{"formula": "Zr3Ni6Al2", "sg": "Im-3m", "xc": "DFT-r2SCAN", "shortest Ni–Al bond length [Å]": 2.41, "shortest Zr–Ni bond length [Å]": 2.68}
{"formula": "ordered AgGe2Sb2.5As0.5", "sg": "Cm", "xc": "r²SCAN+SOC", "volume per atom [Å3/atom]": 28.9}
{"formula": "Y2Ir12Si7", "sg": "P-3", "xc": "DFT-r2SCAN", "electronic density of states at the Fermi level N(EF) [per eV per atom]": 0.23}
{"formula": "NaI(100) [Fm-3m] on Si(100) [Fd-3m], fit 4", "xc": "r²SCAN+rVV10", "minimum distance across the interface d_min [Å]": 2.79, "interface dipole barrier [eV]": -1.33}
{"formula": "C15 CaPd2", "sg": "Fd-3m", "xc": "DFT-r2SCAN", "CIELAB lightness": 80, "a*": 1, "CIE 1976 b* coordinate": 9, "chroma in the CIE L*a*b* colour space": 9}
{"formula": "VAlGe", "sg": "Fdd2", "xc": "DFT-r2SCAN", "volume per atom [Å3/atom]": 14.5}
{"formula": "AgInGeTe4", "sg": "I-4", "case": "Ge vacancy", "xc": "r²SCAN+rVV10 with HSE06 band edges", "remark": "further charges may be stable", "(0/2+) transition level above the valence band [eV]": 0.42, "(0/2+) transition level below the conduction band [eV]": 0.92, "(1-/0) acceptor level above the valence band [eV]": 0.74, "(1-/0) acceptor level below the conduction band [eV]": 0.60, "(2-/1-) double acceptor level above the valence band [eV]": 0.81, "(2-/1-) double acceptor level below the conduction band [eV]": 0.54}
{"formula": "PbSb2O6-type strontium metaantimonate", "xc": "HSE06 with spin-orbit coupling where it matters, over all directions", "conduction-band effective mass [m₀]": 0.42}
{"formula": "BaPbSi2O6", "sg": "Cmcm", "case": "CB electrons", "xc": "r²SCAN + SOC", "Seebeck coefficient at 300 K and a carrier concentration of 1e+18 cm⁻³ [μV/K]": -637, "Seebeck coefficient at 300 K and a carrier concentration of 1e+19 cm⁻³ [μV/K]": -438, "Seebeck coefficient at 300 K and a carrier concentration of 1e+20 cm⁻³ [μV/K]": -242, "Seebeck coefficient at 300 K and a carrier concentration of 1e+21 cm⁻³ [μV/K]": -60}
{"formula": "Pnma PdSi(011) on I41/amd TiO2(101)", "xc": "r²SCAN+rVV10", "remark": "this method failed a lab check: work of separation", "ideal work of separation [J/m^2]": 1.29}
{"formula": "Rb2GeS3", "sg": "C2/m", "case": "CB electrons", "xc": "HSE06 + SOC", "(S²σ/τ)_max at T = 300 K [×10¹⁰ W/(m K² s)]": 4.9, "(S²σ/τ)_max at T = 600 K [×10¹⁰ W/(m K² s)]": 12, "(S²σ/τ)_max at T = 900 K [×10¹⁰ W/(m K² s)]": 16}
{"formula": "Ir2Co8CuNi", "sg": "C2", "xc": "PET-OMat-S (machine-learned potential)", "polycrystalline shear modulus in the Voigt-Reuss-Hill approximation [GPa]": 90.86, "E_Hill [GPa]": 229.9, "ν_VRH": 0.265, "polycrystalline longitudinal sound velocity [km s⁻¹]": 4.952, "transverse acoustic velocity vT in polycrystalline form [km s⁻¹]": 2.799, "θD from the mean sound velocity [K]": 408.6}
{"formula": "Ca3EuBr8", "sg": "R-3m", "xc": "r²SCAN+rVV10", "m* of holes parallel to the (001) plane [m₀]": 10}
{"formula": "R-3c Zr3O(11-23) on F-43m BeTe(110)", "xc": "r²SCAN+rVV10", "remark": "this method failed a lab check: work of separation", "ideal work of separation [J/m^2]": 1.64}
{"formula": "calcium iridate", "sg": "R-3c", "xc": "DFT-r2SCAN", "volume per atom [Å3/atom]": 11.5, "experiment": "CaIrO3 (Cmcm): volume 11.31 Å³/atom (205 K, diffraction)"}
{"formula": "Cu2Te2O5Cl2", "sg": "P-4", "xc": "DFT-r2SCAN", "specific heat cv at 298 K [J/(g K)]": 0.421}
{"formula": "ZnF2(110) [P42/mnm] on AlO2H(100) [Pnma]", "xc": "r²SCAN+rVV10", "ideal work of separation [J/m^2]": 1.08, "minimum distance across the interface d_min [Å]": 1.83, "interface dipole barrier [eV]": 1.06}
{"formula": "Fe2TiO4", "sg": "P21", "xc": "r²SCAN+U", "shortest Ti–O bond length [Å]": 1.88, "shortest Fe–O bond length [Å]": 1.94}
{"formula": "Pb2As2O5", "sg": "P21/c", "xc": "DFT-r2SCAN", "root-mean-square displacement of Pb along one axis at 298 K [Å]": 0.114, "root-mean-square displacement of As along one axis at 298 K [Å]": 0.105, "root-mean-square displacement of O along one axis at 298 K [Å]": 0.130}
{"formula": "Ca4CdSi7", "sg": "P-6m2", "xc": "DFT-r2SCAN", "E_f [eV/atom]": -0.38}
{"formula": "Na3Sc3TiS8", "sg": "R-3m", "xc": "DFT-r2SCAN", "number of 3d electrons per scandium atom in filled states": 1.6, "number of 3d electrons per titanium atom in filled states": 2.5, "number of 3p electrons per sulfur atom in filled states": 4.9, "sulfur 3p band centre (filled states only, valence band top at zero) [eV]": -2.16}
{"formula": "V5Rh4Pd", "sg": "P4/mmm", "xc": "DFT-r2SCAN", "Vzz at the Pd nucleus [×10²¹ V/m²]": 1.61, "EFG asymmetry parameter η at the Pd site": 0.00, "Pd quadrupolar coupling constant CQ (absolute value) [MHz]": 25.7, "highest Pd NQR frequency [MHz]": 7.72}
{"formula": "MoPd6In", "sg": "P4/mmm", "xc": "DFT-r2SCAN", "bulk modulus [GPa]": 184}
{"formula": "ordered CuAlSe0.5S0.5Te", "sg": "C2", "case": "uniaxial strain ∥ [010]: +3%", "xc": "DFT-r2SCAN", "lowest q = 0 optical phonon frequency ν_opt (minus sign if imaginary) [cm^-1]": 59.15}